DFT results

At the r2SCAN level, CoAu4Zn5 (P4/mmm) shows an atomic volume of 14.9 A^3/atom.
At the PBEsol level, α-copper indium diselenide shows an atomic volume of 24.0 A^3/atom. In the lab, it shows a volume of 24.26 Å³/atom (diffraction).
According to r2SCAN, Ni₃Si₂ (P2₁/m) has an atomic volume of 11.2 A^3/atom.
According to r2SCAN+D3(BJ), C₆H₁₁NO₂ (Pna2₁) has an atomic volume of 7.6 A^3/atom.
According to r2SCAN-L, Ge₂Nb₄GaSiSb₄ (I4̄2m) has an atomic volume of 19.0 A^3/atom.
According to PBEsol, Ti3VC2Ge2 (P3m1) has an atomic volume of 12.6 A^3/atom.
At the r2SCAN level, In₂Mg₂I₃BrCl₂ (Fmmm) shows an atomic volume of 31.8 A^3/atom.
At the HISS level, UMn2Ge2 (I4/mmm) (+1.2% biaxial strain in the (001) plane) (remark: doubtful) shows an atomic volume of 20.2 A^3/atom. As measured, unstrained UMn2Ge2 (I4/mmm) has a volume of 17.12 Å³/atom (diffraction).
At the r2SCAN level, BeBaNa₂I₆ (Cmc2₁) shows an atomic volume of 39.7 A^3/atom.
According to r2SCAN, ZnSr₂BaTe₄ (P2/m) has an atomic volume of 36.8 A^3/atom.
According to rev-vdW-DF2, SnGa₆O₁₀F₂ (Cm) has an atomic volume of 11.4 A^3/atom.
At the PET-OMat-S (machine-learned potential) level, ZrTa2Fe3 (P4/mmm) (+2.4% biaxial strain in the (001) plane) shows an atomic volume of 15.2 A^3/atom.
According to r2SCAN, AuPd₅V₂ (I4/mmm) (remark: not the ground state) has an atomic volume of 15.0 A^3/atom.
At the rVV10 level, HfTiS4 (P-3m1) shows an atomic volume of 21.2 A^3/atom.
At the optB88-vdW level, AlTiSe (P4/nmm) shows an atomic volume of 17.7 A^3/atom.
At the BLYP level, ZnSrC₂O₆ (R3̄) (+0.75% (101̄0) biaxial strain) shows an atomic volume of 12.6 A^3/atom.
At the PET-OMat-S+D3(BJ) (machine-learned potential) level, ZnCd₂Se₃ (I4̄m2) shows an atomic volume of 26.6 A^3/atom.
At the r2SCAN level, FeY₃B₇ (Cmcm) shows an atomic volume of 11.3 A^3/atom. In experiments on it, the volume is 11.59 Å³/atom (diffraction).
At the PBEsol level, Bi₂Lu₂Cs₂S (I4/mmm) (under uniaxial strain of +0.8% in the [100] direction) shows an atomic volume of 36.6 A^3/atom.
At the r2SCAN level, In₂Zn₂NiPdTi₂ (P4̄m2) shows an atomic volume of 15.7 A^3/atom.
According to PET-MAD-S 1.6 (machine-learned potential), PbZrBa₂O₆ (Fm3̄m) (under uniaxial strain of +0.5% in the [111] direction) has an atomic volume of 15.4 A^3/atom.
At the PET-OMat-S (machine-learned potential) level, HfW3C2N2 (C2/m) shows an atomic volume of 11.0 A^3/atom.
At the PBEsol level, Be₄K₄AsP₃ (Imm2) shows an atomic volume of 20.8 A^3/atom.
At the PBEsol level, BiNiLa₃ (R3̄m) shows an atomic volume of 30.6 A^3/atom.
According to r2SCAN+D4, graphite (carbon) (P6₃/mmc) has an atomic volume of 8.8 A^3/atom. In experiments on it, the volume is 8.82 Å³/atom (diffraction).
According to PBEsol, CuVAs (P4/nmm) has an atomic volume of 13.9 A^3/atom.
According to r2SCAN, AlCr₂ZrC₂ (P6₃/mmc) has an atomic volume of 12.5 A^3/atom.
According to r2SCAN, HfPbK₂Te₄ (P2/m) has an atomic volume of 35.3 A^3/atom.
At the r2SCAN level, RhAlCa₂O₆ (C2/m) shows an atomic volume of 10.7 A^3/atom.
At the PBE0 level, KSeAsS (Cc) shows an atomic volume of 33.1 A^3/atom.
According to r2SCAN, Cr5Te2Se6 (C2/m) has an atomic volume of 21.5 A^3/atom.
According to MACE-MPA-0 (machine-learned potential), SnTe (P63/mmc) has an atomic volume of 33.1 A^3/atom. In experiments on SnTe (Fm-3m), the volume is 31.55 Å³/atom (diffraction).